Simulation summary

At the a learned potential, harmonic, on a structure that the potential relaxed and DFT didn't level, trigonal KAg3S2 (P-3m1, No. 164) (element: K) shows a ratio of the lowest phonon gap's upper edge to its lower (1 if there is no gap) by a learned potential of 1.46, a zero-point energy by a learned potential of 26.5 meV per atom, a vibrational entropy at 298 K by a learned potential of 255.6 J/(mol K), a mean frequency of K's vibrations by a learned potential of 76 cm⁻¹ and a root-mean-square displacement of K along one axis at 298 K by a learned potential of 0.206 Å.
At the PBEsol, quasi-harmonic to first order, at constant pressure level, B2 ScAg (Pm-3m) shows a heat capacity at constant pressure at 300 K by PBEsol of 50.4 J/(mol K).
According to PBEsol, antiperovskite La3InN (Pm-3m) has a lowest optical phonon at the zone centre (negative if imaginary) of 79.43 cm⁻¹, a mean linear thermal expansion coefficient at 300 K of 8.378 10⁻⁶/K, a mean Grüneisen parameter at 300 K of 1.172, a heat capacity at constant pressure at 300 K of 121.85 J/(mol K) and an entropy at 298.15 K of 207.35 J/(mol K).
At the PBEsol level, Li2PdIn (F-43m) shows a lowest optical phonon at the zone centre (negative if imaginary) of 144.0 cm⁻¹, a mean linear thermal expansion coefficient at 300 K of 17.59 10⁻⁶/K, a mean Grüneisen parameter at 300 K of 1.501, a heat capacity at constant pressure at 300 K of 92.80 J/(mol K) and an entropy at 298.15 K of 124.48 J/(mol K).
According to PET-OMAD-S (machine-learned potential), AlB2-type NbB2 (P6/mmm, No. 191) (external pressure of 2 GPa) has a lowest optical phonon at the zone centre (negative if imaginary) of 406.7 cm⁻¹, a mean linear thermal expansion coefficient at 300 K of 8.585 10⁻⁶/K, a thermal expansion coefficient across the c axis at 300 K of -2.704 10⁻⁶/K, a thermal expansion coefficient along the c axis at 300 K of 31.16 10⁻⁶/K, a mean Grüneisen parameter at 300 K of 2.160 and a heat capacity at constant pressure at 300 K of 50.43 J/(mol K). When NbB2 (P6/mmm) at ambient pressure is measured, the linear thermal expansion coefficient is 8 10⁻⁶/K, the linear thermal expansion coefficient is 5.51 10⁻⁶/K (polycrystal, in the basal plane, 298 to 1023 K, high-temperature X-ray diffraction) and the linear thermal expansion coefficient is 9.21 10⁻⁶/K (polycrystal, along c, 298 to 1023 K, high-temperature X-ray diffraction). When NbB2 (hexagonal, P6/mmm) at ambient pressure is measured, the heat capacity is 48 J/(mol K).
According to PBEsol, GaSb has a mean linear thermal expansion coefficient at 300 K of 6.405 10⁻⁶/K, a mean Grüneisen parameter at 300 K of 0.724, a heat capacity at constant pressure at 300 K of 47.78 J/(mol K) and an entropy at 298.15 K of 77.46 J/(mol K). When it is measured, the linear thermal expansion coefficient is 6.9 10⁻⁶/K (zincblende, 300 K), the Grüneisen parameter is 0.75 (high-temperature value, thermal expansion), the heat capacity is 47.8 J/(mol K) (300 K, listed as cv) and the standard entropy is 76.1 J/(mol K) (298 K).
According to PET-OMAD-S (machine-learned potential), trigonal InAl2N3 (P3m1, No. 156) has an entropy at 298.15 K of 89.28 J/(mol K).
At the PBEsol, quasi-harmonic to first order, at constant pressure level, trigonal ScHf3B2N3 (P3m1, No. 156) shows a heat capacity at constant pressure at 300 K by PBEsol of 167.4 J/(mol K).
At the PET-MAD, harmonic (on a structure that the potential relaxed and DFT didn't) level, monoclinic Ba3Ge2O7 (C2, No. 5) shows a ratio of the lowest phonon gap's upper edge to its lower (1 if there is no gap) by a learned potential of 1.04, a zero-point energy by a learned potential of 55.2 meV per atom, a vibrational entropy at 298 K by a learned potential of 329 J/(mol K) and a harmonic heat capacity at 298 K by a learned potential of 242 J/(mol K).
According to r²SCAN, quasi-harmonic to first order, at constant pressure, with the electrons' part, if any, MoAlSi (P3212) has a heat capacity at constant pressure at 300 K by r2SCAN of 66.0 J/(mol K).
According to r²SCAN+D4, quasi-harmonic to first order, at constant pressure, ZrTe (P-6m2) has a heat capacity at constant pressure at 300 K by r2SCAN of 48.2 J/(mol K).
According to PBEsol, harmonic, orthorhombic KGaH2 (Cmcm, No. 63) has a vibrational entropy at 298 K by PBEsol of 94.4 J/(mol K), a lowest phonon among the waves that double the cell (negative if imaginary) by PBEsol of 32 cm⁻¹, a highest phonon at Γ without the LO shift by PBEsol of 1606 cm⁻¹, a mean phonon frequency by PBEsol of 523 cm⁻¹, a zero-point energy by PBEsol of 97.3 meV per atom and a ratio of the lowest phonon gap's upper edge to its lower (1 if there is no gap) by PBEsol of 1.15.